First-principles data

Ba4O3 (space group P-43m, No. 215) was studied in r2SCAN+rVV10, where its highest phonon frequency ω_max equals 354 1/cm, its frequency of the highest longitudinal optical (LO) mode at the Γ point equals 351 1/cm, its first moment of the normalized phonon density of states equals 163 1/cm, its Debye temperature from the mean lattice vibrational frequency equals 312 K, its largest gap in the vibrational density of states (VDOS) equals 64 1/cm and its vibrational zero-point energy equals 30.2 meV atom⁻¹.

Co2MnSe4 (space group Fd-3m, No. 227) was studied in r²SCAN, where its highest phonon frequency ω_max equals 287 1/cm, its frequency of the highest longitudinal optical (LO) mode at the Γ point equals 285 1/cm, its first moment of the normalized phonon density of states equals 192 1/cm, its Debye temperature from the mean lattice vibrational frequency equals 368 K, its largest gap in the vibrational density of states (VDOS) equals 0 1/cm and its vibrational zero-point energy equals 35.7 meV atom⁻¹.

BaHo2CuO5 (space group Pnma) was studied in r²SCAN, where its highest phonon frequency ω_max equals 614 1/cm, its frequency of the highest longitudinal optical (LO) mode at the Γ point equals 614 1/cm, its first moment of the normalized phonon density of states equals 281 1/cm, its Debye temperature from the mean lattice vibrational frequency equals 540 K, its largest gap in the vibrational density of states (VDOS) equals 0 1/cm and its vibrational zero-point energy equals 52.3 meV atom⁻¹.

Within r²SCAN, Al2WO6 (space group P-31m, No. 162) is found to have a highest phonon frequency ω_max of 893 1/cm, a first moment of the normalized phonon density of states of 460 1/cm, a Debye temperature from the mean lattice vibrational frequency of 882 K, a largest gap in the vibrational density of states (VDOS) of 8 1/cm, a vibrational zero-point energy of 85.5 meV atom⁻¹ and a constant-volume specific heat (Cv, 298 K) of 0.450 kJ/(kg K).

Within r2SCAN+rVV10, CsTmS2 (space group R-3m, No. 166) is found to have a highest phonon frequency ω_max of 298 1/cm, a frequency of the highest longitudinal optical (LO) mode at the Γ point of 298 1/cm, a first moment of the normalized phonon density of states of 156 1/cm, a Debye temperature from the mean lattice vibrational frequency of 299 K, a largest gap in the vibrational density of states (VDOS) of 38 1/cm and a vibrational zero-point energy of 29.0 meV atom⁻¹.

Within r2SCAN+U, Cs2VF4 (space group I4/mmm, No. 139) is found to have a highest phonon frequency ω_max of 452 1/cm, a frequency of the highest longitudinal optical (LO) mode at the Γ point of 449 1/cm, a first moment of the normalized phonon density of states of 191 1/cm, a Debye temperature from the mean lattice vibrational frequency of 367 K, a largest gap in the vibrational density of states (VDOS) of 14 1/cm and a vibrational zero-point energy of 35.6 meV atom⁻¹.

Within r²SCAN, dicalcium cuprate (space group Immm, No. 71) is found to have a highest phonon frequency ω_max of 702 1/cm, a frequency of the highest longitudinal optical (LO) mode at the Γ point of 702 1/cm, a first moment of the normalized phonon density of states of 302 1/cm, a Debye temperature from the mean lattice vibrational frequency of 580 K, a largest gap in the vibrational density of states (VDOS) of 0 1/cm and a vibrational zero-point energy of 56.2 meV atom⁻¹. In the lab, Ca2CuO3 (Immm) shows a Debye temperature of 521 K (single crystal, calorimetric, heat capacity).

anti-bixbyite triberyllium dinitride was studied in r²SCAN, where its highest phonon frequency ω_max equals 1070 1/cm, its frequency of the highest longitudinal optical (LO) mode at the Γ point equals 1070 1/cm, its first moment of the normalized phonon density of states equals 635 1/cm, its Debye temperature from the mean lattice vibrational frequency equals 1218 K, its largest gap in the vibrational density of states (VDOS) equals 28 1/cm and its vibrational zero-point energy equals 118.1 meV atom⁻¹.

Within r²SCAN, TlBa2SbO6 (space group Fm-3m, No. 225) (remark: has imaginary modes; may be too low, without LO-TO splitting) is found to have a highest phonon frequency ω_max of 739 1/cm.

Within r²SCAN, NaYRuH6 (space group F-43m, No. 216) is found to have a highest phonon frequency ω_max of 1894 1/cm, a first moment of the normalized phonon density of states of 788 1/cm, a Debye temperature from the mean lattice vibrational frequency of 1511 K, a largest gap in the vibrational density of states (VDOS) of 674 1/cm, a vibrational zero-point energy of 146.5 meV atom⁻¹ and a constant-volume specific heat (Cv, 298 K) of 0.493 kJ/(kg K).

Within r²SCAN, Ca2PtN2 (space group I4/mmm) (remark: may be too low, without LO-TO splitting) is found to have a highest phonon frequency ω_max of 760 1/cm.

Within r²SCAN, CaMg(PO4)F (space group C2/c) is found to have a highest phonon frequency ω_max of 1117 1/cm, a frequency of the highest longitudinal optical (LO) mode at the Γ point of 1117 1/cm, a first moment of the normalized phonon density of states of 445 1/cm, a Debye temperature from the mean lattice vibrational frequency of 853 K, a largest gap in the vibrational density of states (VDOS) of 255 1/cm and a vibrational zero-point energy of 82.7 meV atom⁻¹.